First-principles data

According to PET-OMat-S (machine-learned potential), In5Au3Ag3Pt in P3m1, #156 has a softest optical mode frequency at q = 0 (negative if unstable) of -34.07 1/cm.
According to hybrid DFT (HSE06), tetragonal silver gallium disulfide (+1.5% strain applied along the [001] axis) has a softest optical mode frequency at q = 0 (negative if unstable) of 41.37 1/cm.
At the DFT (PBEsol) level, CuGeF6 in P-1, #2 (-1.5% equibiaxial strain in (001), other strain components zero) shows a softest optical mode frequency at q = 0 (negative if unstable) of 113.3 1/cm.
At the rev-vdW-DF2 level, BaSn2 in P-3m1 shows a softest optical mode frequency at q = 0 (negative if unstable) of 89.46 1/cm.
At the SevenNet-l3i5 (machine-learned potential) level, IrLi3O4 in Cmmm, #65 (remark: not the ground state) shows a softest optical mode frequency at q = 0 (negative if unstable) of 98.07 1/cm.
At the vdW-DF3-opt2 level, KCuC2 in P4/mmm shows a softest optical mode frequency at q = 0 (negative if unstable) of 61.96 1/cm.
According to SevenNet-0 (machine-learned potential), Ba2SrP2O6 in C2/m (on the lattice of Ba2SrB2O6) has a softest optical mode frequency at q = 0 (negative if unstable) of 24.01 1/cm.
At the DFT (PBEsol) level, zinc-blende ZnSe in F-43m (+1% uniaxial strain along [110]) shows a softest optical mode frequency at q = 0 (negative if unstable) of 207.1 1/cm, a lattice thermal conductivity at room temperature, averaged over x, y and z of 19.06 W/mK and an isotopically pure lattice thermal conductivity κ_pure at room temperature, averaged over x, y and z of 20.06 W/mK. Experiment gives unstrained ZnSe (F-43m) a thermal conductivity of 19 W/(m K) (300 K).
At the DFT (PBEsol) level, Mg4NbO5 in I4/m shows a softest optical mode frequency at q = 0 (negative if unstable) of 188.6 1/cm.
According to DFT (r2SCAN), MgRb2SiS4 in I-42m, #121 has a softest optical mode frequency at q = 0 (negative if unstable) of 54.22 1/cm.
According to SOGGA, PtRuSc2 in P4/mmm, #123 (+3% equibiaxial strain in (100), other strain components zero) has a softest optical mode frequency at q = 0 (negative if unstable) of 115.6 1/cm.
According to r2SCAN+D4, PNO in P32 has a softest optical mode frequency at q = 0 (negative if unstable) of 170.2 1/cm, a mean clamped-ion dielectric constant of 3.285, a directionally averaged long-wavelength refractive index of 1.812 and a signed birefringence (n_ε − n_ω) of 0.030.
At the DFT (r2SCAN) level, La2KCsO4 in P-6m2, #187 shows a softest optical mode frequency at q = 0 (negative if unstable) of 36.49 1/cm, a lattice thermal conductivity at room temperature, averaged over x, y and z of 4.134 W/mK, a lattice thermal conductivity perpendicular to the c axis at room temperature of 5.157 W/mK, a lattice thermal conductivity parallel to c (300 K) of 2.087 W/mK and an isotopically pure lattice thermal conductivity κ_pure at room temperature, averaged over x, y and z of 4.141 W/mK.
At the PET-OMat-S (machine-learned potential) level, Zn2Ti3Ge in P4/mmm, #123 shows a softest optical mode frequency at q = 0 (negative if unstable) of 93.97 1/cm.
According to MACE-MPA-0 (machine-learned potential), alpha-ThSi2-type lanthanum disilicide has a softest optical mode frequency at q = 0 (negative if unstable) of 100.9 1/cm.
At the DFT (PBEsol) level, BaSr2ZnTe4 in P2/m shows a softest optical mode frequency at q = 0 (negative if unstable) of -60.54 1/cm.